Simulation summary

| compound | space group | case | functional | remark | result | measured |
|---|---|---|---|---|---|---|
| WMo2Co2 | I4mm | (100) slab, 10.8 Å film | DFT-r2SCAN | - | net magnetic moment μ 0.52 μB/atom | - |
| InGa2AlN2As2 | Pm | at 2 GPa | DFT-PBEsol | - | electronic DOS in a window of about ±0.2 eV centered on the Fermi energy 0.177 states/eV per atom | - |
| RbCsSe | P4/nmm | - | DFT-r2SCAN | - | V/N 43.6 Å³ per atom | - |
| CaYPd6 | P4/mmm | v_Pd^0 (next to 8 Pd and 4 Y), 32-atom cell, from the pure elements | SCAN+rVV10 | doubtful: it includes the strain energy of another functional's geometry | formation enthalpy 1.52 eV | - |
| In2AlP2As | P-3m1 | - | PET-OMAD-S (machine-learned potential) | without LO-TO splitting | highest-frequency Γ mode without LO–TO splitting 257 1/cm | - |
| LaY7O12 | C2/c | La_Y, site 8f at 0.22 0.25 0.72 | r²SCAN with HSE06 band edges | - | (−1/0) CTL above the VBM 5.10 eV; (−1/0) CTL below the CBM 0.47 eV | - |
| Pd2ZrSn | Fm-3m | - | BEEF-vdW, with its ensemble's spread | - | formation enthalpy -0.70 eV per atom | - |
| palladium sulfate (PdSO4) | C2/c | - | DFT-HSE06 | - | calculated smallest direct band-gap energy E_g,dir 3.16 eV; calculated E_g (with SOC) 3.14 eV | - |
| InAl4PSb4 | R3m | on the lattice of GaAl4PSb4 | DFT-HSE06 | - | calculated band gap E_g 0.38 eV | - |
| CsNa2TcO4 | I-42m | - | DFT-r2SCAN | - | paramagnetic Curie temperature θ_p -15 K | - |
| a-Si32.8Sc1.7O60.3N5.2 | - | - | a learned potential | - | dens. 2.336 g cm⁻³; atomic number density 69.108 atoms/nm³; average cation coordination 4.036 | - |
| ErZn11Al | C2/m | - | DFT-r2SCAN | - | shortest Zn–Zn distance 2.54 Å; nearest-neighbour Zn–Al distance 2.57 Å; nearest-neighbour Er–Zn distance 3.08 Å | - |
| Ho2LuN3 | P-3m1 | - | DFT-r2SCAN | - | VB1–VB2 splitting 0.00 eV | - |
| Sc5ZrC4 | C2/m | - | DFT-r2SCAN | - | G-modulus 85.9 GPa; E 207 GPa; transverse contraction ratio 0.21; crystallographic density D_x 3.85 g cm⁻³; bulk modulus 117 GPa; universal anisotropy 0.16 | - |
| Y5P4O | I4 | - | DFT-r2SCAN | - | formation enthalpy -2.07 eV per atom | - |
| SrAu10In2 | Fmmm | - | DFT-r2SCAN | - | electron occupation of the 5d subshell per gold atom 9.8; mean energy of the filled gold 5d states measured from the Fermi level -4.44 eV; electron occupation of the 5s subshell per indium atom 1.2; mean energy of the filled indium 5s states measured from the Fermi level -6.63 eV; electron occupation of the 5p subshell per indium atom 2.5; mean energy of the filled indium 5p states measured from the Fermi level -4.13 eV | - |
| spinel CdCr2Se4 | Fd-3m | - | r²SCAN0 | - | bulk elastic modulus 77 GPa | bulk modulus = 81 GPa (powder, 300 K, synchrotron XRD in helium) |
| MnTa2F12 | P-1 | 2D slab, 1 layer | SOGGA | - | surface ionization potential (IP) 6.84 eV | - |
| AgZn2AlTe4 | I-42m | - | DFT-HSE06 | - | calculated smallest direct band-gap energy E_g,dir 2.08 eV | - |
| cubic InP(100) on tetragonal Cu2ZnGeTe4(100), coincidence cell 2 | - | - | r²SCAN+rVV10 with HSE06 band edges | - | band offset VBM(InP) − VBM(Cu2ZnGeTe4) -0.948 eV; band offset CBM(InP) − CBM(Cu2ZnGeTe4) 0.0441 eV | - |
| MgCuZn2Se4 | I-42m | - | DFT-r2SCAN | - | a 5.646 Å; lattice parameter c 11.54 Å; crystallographic density D_x 4.825 g cm⁻³; nearest-neighbor distance averaged over all atoms 2.431 Å | - |
| Sc4AlIn3O12 | P-1 | - | DFT-PBEsol | - | electron effective mass 0.47 mₑ | - |
| MoP5O15 | P2_1/m | - | r²SCAN+U+rVV10 | - | calculated smallest direct band-gap energy E_g,dir 0.43 eV | - |
| lutetium carbodiimide (Lu2(CN2)3) | R-3c | - | DFT-r2SCAN | - | wavenumber ν̃ of the most intense IR line 2089 1/cm; integrated intensity of the strongest infrared absorption band 12969 km/mol; IR intensity summed over all modes 18315 km/mol; wavenumber of the highest-lying longitudinal polar phonon 2268 1/cm | - |
| Sc6SnGe2Se3 | C2/m | - | DFT-r2SCAN | - | density of states at the Fermi level 0.20 per eV per atom | - |
| SrCrAsO6 | P312 | - | r²SCAN+U | - | paramagnetic Curie temperature θ_p -0.088 K | - |
| In2Ti2O7 | C2/m | v_In | r²SCAN with HSE06 band edges | - | (−3/−2) CTL above the VBM 1.86 eV; (−3/−2) CTL below the CBM 3.00 eV | - |
| Cu2CdSiTe2S2 | Fmm2 | - | r²SCAN+rVV10 | - | formation enthalpy -0.37 eV per atom | - |
| CaNiMnGe2 | I-4m2 | - | DFT-HSE06 | - | lowest optical phonon frequency at Γ (imaginary shown as negative) 88.62 1/cm | - |
| A15 Mo3Al | - | (110) slab, Mo-terminated, with Mo and Mo beneath | DFT-r2SCAN | - | WF 3.88 eV | - |
| gallium nitride (GaN) | - | N vacancy hopping, wurtzite, q=+3 | RPA+ on r²SCAN's orbitals | not checked against measurements | energy barrier of the second-shortest elementary jump (3.18 Å) 2.50 eV | - |
| TiVTa2O8 | Imm2 | - | WC | - | electronic DOS in a window of about ±0.4 eV centered on the Fermi energy 0.390 states/eV per atom; spin polarization near the Fermi level 73.64 %; highest spin moment of any atom 1.894 Bohr magnetons | - |